DFT results

## Zn(HCO2)2 (No. 44)
r²SCAN results
E_f: -0.97 eV per atom

## InCuAg (No. 216)
PBEsol results
room-temperature resistivity: 4.9 μΩ-cm

## tantalum monosulfide (No. 194)
r²SCAN results
theoretical density: 11.57 g/cm3
energy above the convex hull of competing phases: 252 meV/atom
cohesive energy of the solid: 6.25 eV per atom
N(EF): 0.57 per eV per atom
measured: TaS (phase not stated): density = 9.2 g/cm³

## SiO2 (P61)
r²SCAN results
atomic volume: 16.5 Å³/atom
measured: SiO2 (P3221): volume = 12.55 Å³/atom (diffraction)

## InKO2 (No. 166)
r2SCAN, of the electrons alone results
refractive index: 1.898
birefringence: 0.169

## C15 Zn2Zr, -3% uniaxial strain along [001], other dimensions held
r²SCAN results
remark: doubtful
phonon-limited basal-plane resistivity at 300 K: 82.69 μΩ-cm
c-axis ρe-ph at 300 K: 91.91 μΩ-cm
electronic mean free path ℓ at 300 K: 1.440 nm

## Li2CoGeO4 (Pmn21)
r2SCAN+U results
net magnetization: 0.00 μB per atom

## r-BN (R3m), sheet, 3 layers
LDA results
cleavage energy Ecl: 0.16 J/m^2

## cesium auride (No. 221), +2.4% biaxial strain in the (110) plane, other dimensions held
AM05 results
strain-induced change in total energy: 4.354 meV/atom
mean in-plane stress (negative in compression): 0.720 GPa

## ZnMo2Ti4Ge (No. 123)
PBEsol with the coupling to phonons results
linear specific heat coefficient: 12.81 mJ/(mol K²)

## NaBeSb (P63/mmc)
HSE06 results
calculated Eg (direct): 2.13 eV
calculated band gap including spin-orbit coupling: 1.28 eV

## AlBN2 (R3m), -1% uniaxial strain along [0001]
PET-OMAD-S (machine-learned potential) results
mean phonon thermal conductivity κph at a temperature of 300 K: 33.15 W/m-K
κ_lat ⊥ c at 300 K: 29.06 W/m-K
lattice thermal conductivity κL along c at 300 K: 41.33 W/m-K
average κL at 300 K (isotopically pure): 33.54 W/m-K

## HgTi (No. 129)
PBE results
net magnetization: 0.00 μB per atom

## nitryl hexafluorobromate (No. 12)
r2SCAN+D4 results
theoretical density: 3.00 g/cm3
energy above the convex hull of competing phases: 1 meV/atom

## Al2ScYN4 (No. 166)
r²SCAN results
remark: doubtful: it includes the strain energy of another functional's geometry
E_f: -1.61 eV per atom

## ordered Ga0.5Al0.5N (No. 156)
PBEsol on HSE06 bands+SOC results
electron mobility averaged over all directions at 300 K: 1057 cm²/Vs
electron mobility perpendicular to the c axis at 300 K: 1136 cm²/Vs
electron mobility (∥ c, 300 K): 899.5 cm²/Vs
average in-plane electron mobility at 300 K (strain plane): 1136 cm²/Vs
out-of-plane electron mobility at 300 K under in-plane strain: 899.5 cm²/Vs
directionally averaged hole mobility at 300 K: 40.39 cm²/Vs
measured: Ga0.5Al0.5N (alloy, P63mc): electron mobility = 74 cm²/(V s) (film, 4.4e+18 carriers per cm³, n-type, Si-In co-doped), electron mobility = 33.6 cm²/(V s) (film, doped, 1.4e+18 carriers per cm³, 295 K, Hall mobility, van der Pauw Hall effect); Ga0.5Al0.5N (alloy, wurtzite, P63mc): hole mobility = 2.7 cm²/(V s) (film, 2.2e+17 carriers per cm³, p-type, Mg-doped, on AlN/sapphire template)

## Bi3AsO7 (P-1), +1% biaxial strain in the (001) plane, other dimensions held
SevenNet-l3i5 (machine-learned potential) results
strain-induced change in total energy: 1.555 meV/atom
mean in-plane stress (negative in compression): 1.639 GPa

## TiCrFeS4 (No. 74)
r²SCAN results
maximum on-site magnetic moment: 3.21 μB
Js: 0.00 T
abs((N_↑ − N_↓)/(N_↑ + N_↓)) at EF: 100 %
energy change from FM to the most stable non-FM ordering: -36 meV per magnetic atom

## orthorhombic vanadium pentoxide (No. 59), nanosheet, 2 layers
r2SCAN+rVV10 results
cleavage energy Ecl: 0.51 J/m^2

## OsFe5Ni2O12 (No. 155)
r2SCAN+U results
theoretical density: 6.32 g/cm3
energy above the convex hull of competing phases: 54 meV/atom

## cesium hexafluoronickelate(IV) (No. 225)
HSEsol results
calculated direct band gap: 4.478 eV

## wolframite-type magnesium molybdate
HSE06, of the electrons alone, at long wavelengths results
birefringence: 0.220
refractive index: 2.043
measured: MgMoO4 (C2/m): refractive index = 1.82 (powder, at 589 nm, least principal value, grain immersion in white light)

## Mo2CSi (No. 25)
MACE-MPA-0 (machine-learned potential) results
remark: doubtful: it relaxed to a cell whose proportions differ from the given one's by over 8%; without LO-TO splitting
maximum zone-center phonon frequency (no LO-TO splitting): 422 cm^-1

## BiHg3Sr (No. 1), no spin
r²SCAN results
E_f: -0.38 eV per atom